First-principles data

IBr3 in P-1 by rev-vdW-DF2 → average volume per atom 34 Å³/atom
trigonal Nb2V2CN3 in P3m1 by r²SCAN+SOC → average volume per atom 10 Å³/atom
orthorhombic AgCu2PS4 in Pmn21, +0.8% uniaxial strain along [010] by PET-MAD-S 1.6+D3(BJ) (machine-learned potential) → average volume per atom 18 Å³/atom
triclinic Fe5V(PO4)6 in P1 by r²SCAN+U → average volume per atom 12 Å³/atom
NiRu3Co2 in Amm2, +3% biaxial strain in the (100) plane by PBEsol → average volume per atom 12 Å³/atom
cubic Zr3TaN in Pm-3m by r²SCAN+SOC → average volume per atom 18 Å³/atom
tetragonal Mg2Pt9Zn in P4/mmm by r2SCAN → average volume per atom 15 Å³/atom
orthorhombic Zn4SSe3 in Amm2 by Stillinger-Weber (force field) → average volume per atom 22 Å³/atom
monoclinic CdInGaSe2Te2 in C2, at 1 GPa by r²SCAN+SOC → average volume per atom 31 Å³/atom
monoclinic Zr3TiSi4 in Pm by r2SCAN → average volume per atom 17 Å³/atom
orthorhombic ZnTiO3 in Cmc21 by r²SCAN+rVV10 → average volume per atom 10 Å³/atom
triclinic C12H10As2Te2 in P1 by rVV10 (remark: doubtful: it relaxed to a cell whose proportions differ from the given one's by over 8%) → average volume per atom 13 Å³/atom
tetragonal TaPt6Al in P4/mmm by r2SCAN → average volume per atom 15 Å³/atom
monoclinic Na4SiGeO6 in Cm, 2 + 2 superlattice by PBEsol → average volume per atom 13 Å³/atom
monoclinic NiPd3Au3Al in C2/c by SevenNet-0 (machine-learned potential) → average volume per atom 16 Å³/atom
tetragonal CuIn5Se4S4 in P-42m by r²SCAN+rVV10 → average volume per atom 26 Å³/atom
vacancy-ordered double perovskite Rb2SnCl6 in Fm-3m by PET-OMAD-S (machine-learned potential) → average volume per atom 29 Å³/atom [expt.: volume = 28.94 Å³/atom (diffraction)]
rhombohedral Cs3K2AgSb2 in R-3m, -4.5% biaxial strain in the (0001) plane by PBEsol → average volume per atom 37 Å³/atom
tetragonal Ti2Nb2CN3 in P4mm by HSE06 → average volume per atom 10 Å³/atom
trigonal ErAcNpO6 in P-31c by r2SCAN → average volume per atom 16 Å³/atom
orthorhombic K2SiN2 in Ibam by r2SCAN → average volume per atom 16 Å³/atom
trigonal NaMnCrCl6 in P-31c by r²SCAN+U → average volume per atom 23 Å³/atom
trigonal InAl5As3P3 in P3m1, at 1.5 GPa by GFN1-xTB (tight binding) → average volume per atom 22 Å³/atom
monoclinic Sc4Ni6SnGe3 in Pm, at 3 GPa by MACE-MPA-0 (machine-learned potential) → average volume per atom 15 Å³/atom